Computed values

formula; space group; system; expt.; method; remark; result
tetragonal Pd4Pt5Ga4; I4/m, No. 87; -; -; r2SCAN; -; absorptive part ε_2 of the interband dielectric function averaged from 800 to 2500 nm 47
Ru9Zn7Sb8; Fm-3m; As substituting for Sb (4-fold site), 1 in 8; -; HISS; -; D(E) averaged from about 0.4 eV below to about 0.4 eV above E_F 0.311 states/eV per atom
calcite-type aluminum orthoborate; -; -; volume 7.91 Å³/atom (diffraction); HSE06; -; cell volume per atom 7.9 Å^3/atom
GdSiBO5; P31; -; -; r2SCAN; -; total magnetic moment per atom 0.88 μB/atom
ErSnGe; Cmcm; -; -; r2SCAN; -; "stiffness matrix element C11 141 GPa; stiffness matrix element C12 49.5 GPa; stiffness matrix element C13 64.9 GPa; stiffness matrix element C22 90.2 GPa; stiffness matrix element C23 42.3 GPa; stiffness matrix element C33 144 GPa"
W2SeS3; P-6m2; neutral W vacancy, site 1b at 0 0 0.5, W-rich; -; r²SCAN+rVV10; -; defect formation enthalpy ΔH_f 5.53 eV
tetragonal HfZr2Pd; P4/mmm, No. 123; neutral native Hf interstitial, 32-atom cell; -; r²SCAN+SOC; -; D(E) averaged from about 0.4 eV below to about 0.4 eV above E_F 0.929 states/eV per atom
monoclinic C10H11Cl2NO2; Pc, No. 7; -; -; r²SCAN+rVV10; -; "rigidity modulus 5.0 GPa; Young's modulus 13.2 GPa; ν 0.32; D_calc 1.59 g cm⁻³; hydrostatic bulk modulus 11.5 GPa; universal elastic anisotropy index 1.9"
trigonal Cs3As2Cl9; P-3m1, No. 164; -; -; r²SCAN+rVV10; -; E_f -1.61 eV/atom
orthorhombic Ba2Ag5Al3; Ibam, No. 72; -; -; r2SCAN; -; N(E_F) 0.49 per eV per atom
orthorhombic YRhSn2; Cmcm, No. 63; -; -; r2SCAN; -; E_f -0.77 eV/atom
TiIr3 (100) [Pm-3m]/Cu3NbSe4 (100) [P-43m] contact; -; -; -; r²SCAN+rVV10 with HSE06 band edges; this method failed a lab check: a barrier's change between two metals on one substrate; "Schottky barrier to the conduction band 0.669 eV; Schottky barrier to the valence band 1.48 eV"
monoclinic Sr4BiSe2I; P2/m, No. 10; -; -; r²SCAN+rVV10; -; "energy above the convex hull 50 meV atom⁻¹; crystal binding energy relative to isolated atoms 4.03 eV/atom; D_calc 5.07 g cm⁻³; energy of formation including the spin-orbit interaction -1.876 eV/atom"
orthorhombic Hf2ZrSn; Cmcm, No. 63; -; -; r2SCAN; -; "reflectivity (450 nm) 50 %; reflectivity (550 nm) 50 %; reflectivity (633 nm) 52 %; reflectivity (650 nm) 52 %"
rhombohedral Pd4ZnAl3; R3, No. 146; -; -; r2SCAN; -; ρ(300 K) 14.0 μΩ·cm
orthorhombic ZrNiRuZn; Pmmm, No. 47; -; -; r2SCAN; -; cell volume per atom 14.5 Å^3/atom